{"formula": "wurtzite BP", "sg": "P6₃mc", "expt.": "BP (zinc blende, F-43m): highest zone-centre phonon = 794 cm⁻¹ (300 K, Raman scattering)", "xc": "DFT-PBEsol", "remark": "without LO-TO splitting", "top optical phonon [cm⁻¹]": 808}
{"formula": "ordered Sc₀.₅Ga₀.₅N", "sg": "Pmc2₁", "xc": "r2SCAN+rVV10", "remark": "without LO-TO splitting", "top optical phonon [cm⁻¹]": 678}
{"formula": "GeIn2Te4", "sg": "R-3m", "xc": "DFT (LDA)", "remark": "without LO-TO splitting", "top optical phonon [cm⁻¹]": 161}
{"formula": "ordered Mg₀.₅Cd₀.₅S", "sg": "P3m1", "xc": "DFT-PBEsol", "remark": "without LO-TO splitting", "top optical phonon [cm⁻¹]": 328}
{"formula": "HgZn₂Se₂Te", "sg": "P3m1", "xc": "Stillinger-Weber (force field)", "remark": "without LO-TO splitting", "top optical phonon [cm⁻¹]": 313}
{"formula": "cooperite (PtS)", "case": "+3.6% shear strain between [110] and [001]", "xc": "GFN1-xTB (tight binding)", "remark": "doubtful: it relaxed to a cell whose proportions differ from the given one's by over 8%; without LO-TO splitting", "top optical phonon [cm⁻¹]": 371}
{"formula": "TiTaIr₂", "sg": "P4/mmm", "xc": "DFT-PBEsol", "remark": "without LO-TO splitting", "top optical phonon [cm⁻¹]": 287}
{"formula": "Te₇O₁₂F₄", "sg": "P1", "xc": "r2SCAN+rVV10", "remark": "without LO-TO splitting", "top optical phonon [cm⁻¹]": 798}
{"formula": "half-Heusler ScNiSb", "xc": "DFT-PBEsol", "remark": "without LO-TO splitting", "top optical phonon [cm⁻¹]": 247}
{"formula": "CsCl-type RhAl", "case": "at 6 GPa", "xc": "DFT (LDA)", "remark": "without LO-TO splitting", "top optical phonon [cm⁻¹]": 311}
{"formula": "Ru3Cu", "sg": "P-6m2", "xc": "DFT-r2SCAN", "remark": "without LO-TO splitting", "top optical phonon [cm⁻¹]": 280}
{"formula": "layered LiCoO2", "sg": "R-3m", "case": "at 1.5 GPa", "expt.": "LiCoO2 (rhombohedral layered, R-3m) at ambient pressure: highest zone-centre phonon = 595 cm⁻¹ (Raman spectroscopy)", "xc": "DFT-PBEsol", "remark": "without LO-TO splitting", "top optical phonon [cm⁻¹]": 591}
{"formula": "IrAgCu₂", "sg": "I4̄m2", "xc": "DFT-r2SCAN", "remark": "without LO-TO splitting", "top optical phonon [cm⁻¹]": 216}
{"formula": "WMoGe", "sg": "I4̄m2", "xc": "DFT-PBEsol", "remark": "without LO-TO splitting", "top optical phonon [cm⁻¹]": 227}
{"formula": "O3-NaRhO₂", "sg": "R3̄m", "xc": "DFT-PBEsol", "remark": "without LO-TO splitting", "top optical phonon [cm⁻¹]": 514}
{"formula": "Ga2PSb", "sg": "I-42d", "xc": "DFT-PBEsol", "remark": "without LO-TO splitting", "top optical phonon [cm⁻¹]": 353}
{"formula": "white tin (Sn)", "case": "+1.5% biaxial strain in the (001) plane", "expt.": "unstrained Sn (β-Sn, I41/amd): highest zone-centre phonon = 132.5 cm⁻¹ (Γ5 mode, neutron scattering)", "xc": "DFT-PBEsol", "remark": "without LO-TO splitting", "top optical phonon [cm⁻¹]": 121}
{"formula": "rock-salt SnSb", "sg": "Fm-3m", "xc": "DFT-PBEsol", "remark": "without LO-TO splitting", "top optical phonon [cm⁻¹]": 87}
{"formula": "L12 Ni₃Ge", "case": "at 8 GPa", "xc": "DFT-r2SCAN", "remark": "without LO-TO splitting", "top optical phonon [cm⁻¹]": 320}
{"formula": "Hf2NbC2N", "sg": "P3m1", "xc": "DFT-PBEsol", "remark": "without LO-TO splitting", "top optical phonon [cm⁻¹]": 633}
{"formula": "AlB2-type TaB₂", "xc": "PET-OMAD-S (machine-learned potential)", "remark": "without LO-TO splitting", "top optical phonon [cm⁻¹]": 777}
{"formula": "B2 CsCl", "expt.": "CsCl (Pm-3m): highest zone-centre phonon = 101 cm⁻¹ (film, far-infrared transmission)", "xc": "DFT (LDA)", "remark": "without LO-TO splitting", "top optical phonon [cm⁻¹]": 112}
{"formula": "rock-salt ScS", "sg": "Fm-3m", "xc": "DFT-PBEsol", "remark": "without LO-TO splitting", "top optical phonon [cm⁻¹]": 326}
{"formula": "Ga₂YN₃", "sg": "I4̄m2", "xc": "DFT-PBEsol", "remark": "without LO-TO splitting", "top optical phonon [cm⁻¹]": 646}